Compound, Space group, Method, Remark, Result, observed
Ti-Fe-Co compound TiFe5Co3, Imm2, EAM (force field), without LO-TO splitting, highest zone-center phonon 322 cm⁻¹, -
Mg2FeAsO6, R3, r2SCAN+U, -, nearest neighbours (As–O) 1.81 Å; nearest neighbours (Fe–O) 1.94 Å; nearest neighbours (Mg–O) 2.02 Å, -
Fe-Pt-Sn compound FePt6Sn, P4/mmm, r2SCAN with spin–orbit coupling, -, magnetic anisotropy constant -0.66 MJ/m³; magnetic anisotropy energy -0.51 meV per magnetic atom, -
alpha-tin selenide, -, evGW0 from r2SCAN, -, least direct gap by evGW0 1.59 eV, "smallest direct gap 1.05 eV (orthorhombic layered Pmcn, 300 K, polarised white-light reflection/transmission)"